{"compound": "SnSi2O6(1 1 -1)", "space_group": "No. 15", "system": "O termination above Si, from the bulk band edges", "method": "HSE06", "surface electron affinity [eV]": 4.4}
{"compound": "Cd2GeSiAs4(0 0 1)", "space_group": "No. 82", "system": "half a layer of As termination above CdGe, from the bulk band edges", "method": "r²SCAN+rVV10", "surface electron affinity [eV]": 4.5}
{"compound": "MgSn5Te6(1 0 -1)", "space_group": "No. 12", "system": "Te termination above MgSn5Te4, from the bulk band edges", "method": "HSE06", "surface electron affinity [eV]": 3.7}
{"compound": "MgAu2F8(1 1 0)", "space_group": "No. 12", "system": "F termination above AuF, from the bulk band edges", "method": "HSE06", "surface electron affinity [eV]": 6.9}
{"compound": "K2SrCd2O4(0 1 0)", "space_group": "No. 12", "system": "7.4 Å thick film", "method": "HISS", "surface electron affinity [eV]": 1.7}
{"compound": "Cd3Zn2S5(1 0 0)", "space_group": "No. 5", "system": "8.9 Å thick film", "method": "HSE06", "surface electron affinity [eV]": 4.4}
{"compound": "ZnTa2O6(1 1 0)", "space_group": "No. 44", "system": "half a layer of O termination above O and Ta, from the bulk band edges", "method": "HSE06", "surface electron affinity [eV]": 3.9}
{"compound": "Tl2Nb6VCl18(10-11)", "space_group": "No. 148", "system": "Cl termination above V, from the bulk band edges", "method": "r²SCAN+U", "surface electron affinity [eV]": 4.3}
{"compound": "Ca2PN3(0 0 1)", "space_group": "No. 64", "system": "5.6 Å thick film", "method": "HSE06", "surface electron affinity [eV]": 1.5}
{"compound": "BaMgSnAs2(1 0 0)", "space_group": "No. 36", "system": "4.5 Å thick film", "method": "WC", "surface electron affinity [eV]": 1.8}
{"compound": "Li2CaAg2As2(10-11)", "space_group": "No. 166", "system": "3.7 Å thick film", "method": "HISS", "remark": "doubtful", "surface electron affinity [eV]": 3.2}
{"compound": "Y2ScCrS6(1 0 -1)", "space_group": "No. 14", "system": "S termination above S and S, from the bulk band edges", "method": "r2SCAN", "surface electron affinity [eV]": 4.4}
{"compound": "BaSrZnAs2", "space_group": "Cmc21", "system": "(100) surface, ending in BaSrZnAs2 over BaSrZnAs2, from the bulk band edges", "method": "r²SCAN+rVV10", "surface electron affinity [eV]": 2.8}
{"compound": "rhombohedral perovskite LaCrO3(10-14)", "system": "O termination above LaCrO, from the bulk band edges", "method": "r²SCAN+U", "surface electron affinity [eV]": 2.5}
{"compound": "GeS", "space_group": "P63mc", "system": "sheet, 1 layer", "method": "HISS", "remark": "doubtful", "surface electron affinity [eV]": 3.9, "measured": "GeS (Pnma): surface electron affinity = 4.11 eV (photoemission ionisation energy minus band gap)"}
{"compound": "CdZn4Te4Se(1 5 2)", "space_group": "No. 44", "system": "Zn4Te4 termination above CdSe, from the bulk band edges", "method": "HSE06", "surface electron affinity [eV]": 3.7}